Calculated properties

MS1 predicts that W2TiSi2C5 (space group R3m) (+1% uniaxial strain along [0001]) has a density of states within about 0.2 eV of the Fermi level of 0.331 states/eV per atom.

r²SCAN gives SnSb3 (space group R-3m) a density of states within about 0.2 eV of the Fermi level of 0.285 states/eV per atom.

r²SCAN predicts that MnAl (space group Pm-3m) has a density of states within about 0.2 eV of the Fermi level of 0.518 states/eV per atom, a mean Fermi velocity of 5.394 10⁵ m/s, a spin polarisation near the Fermi level of -38.91 % and a largest spin moment on one atom of 3.332 μB. Measurements on MnAl (τ, P4/mmm) find an ordered moment of 1.94 μB (for Mn).

TM gives AuCu2SiS4 (space group I-42m) a density of states within about 0.2 eV of the Fermi level of 0.680 states/eV per atom.

SCAN predicts that CaScCu2Ge2 (space group P-3m1) has a density of states within about 0.2 eV of the Fermi level of 0.402 states/eV per atom.

r²SCAN gives Fe2CoGe (space group P4/mmm) (+1% biaxial strain in the (100) plane, other dimensions held) a density of states within about 0.2 eV of the Fermi level of 0.597 states/eV per atom, a mean Fermi velocity of 4.468 10⁵ m/s, a spin polarisation near the Fermi level of -43.75 %, a largest spin moment on one atom of 2.936 μB, an energy relative to the unstrained cell of 2.417 meV/atom and a mean in-plane stress, positive in tension of 3.304 GPa.

LAK predicts that SrAuAs (space group P-6m2) (+1.6% biaxial strain in the (0001) plane) has a density of states within about 0.2 eV of the Fermi level of 0.031 states/eV per atom.

GGA-PBEsol gives CsNaO2Cl (space group Cm) a density of states within about 0.2 eV of the Fermi level of 1.575 states/eV per atom, a shear modulus (Hill average) of 7.46 GPa, a Young's modulus (Hill average) of 19.91 GPa, a Poisson's ratio (Hill average) of 0.334, a longitudinal speed of sound in a polycrystal of 3.015 km/s and a transverse speed of sound in a polycrystal of 1.506 km/s.

GGA-PBEsol gives Y2Ag6Al (space group C2/m) a density of states within about 0.2 eV of the Fermi level of 0.477 states/eV per atom.

HSE predicts that Nb8Pt (space group Fmmm) has a density of states within about 0.2 eV of the Fermi level of 0.608 states/eV per atom.

LDA predicts that B20 MnGe (+3% uniaxial strain along [001]) has a density of states within about 0.2 eV of the Fermi level of 0.441 states/eV per atom, a spin polarisation near the Fermi level of -26.09 % and a largest spin moment on one atom of 2.268 μB. When unstrained MnGe (B20, P213) is measured, the ordered moment is 1.81 μB (for Mn, neutron powder diffraction).

HISS gives Fe3Al2 (space group Fdd2) a density of states within about 0.2 eV of the Fermi level of 0.183 states/eV per atom, a spin polarisation near the Fermi level of -47.41 % and a largest spin moment on one atom of 2.773 μB.

r2SCAN+SOC predicts that TaV5C4 (space group C2/m) has a density of states within about 0.2 eV of the Fermi level of 0.547 states/eV per atom.

MS0 gives the (100) surface of FeCoPt (space group I4mm) (5.3 Å film) a density of states within about 0.2 eV of the Fermi level of 0.564 states/eV per atom, a spin polarisation near the Fermi level of -41.68 % and a largest spin moment on one atom of 3.103 μB.

r²SCAN predicts that YPt2Ga3 (space group P6/mmm) has a density of states within about 0.2 eV of the Fermi level of 0.334 states/eV per atom, a Drude plasma energy (mean over directions) of 5.615 eV, a Drude plasma energy (in the basal plane) of 5.450 eV, a Drude plasma energy (along c) of 5.932 eV, a resistivity times mean free path, ρλ (mean over directions) of 13.57 10⁻¹⁶ Ω m² and a resistivity times mean free path, ρλ (in the basal plane) of 13.43 10⁻¹⁶ Ω m².

vdW-DF3-opt2 gives LaC8 (space group P6/mmm) a density of states within about 0.2 eV of the Fermi level of 0.191 states/eV per atom.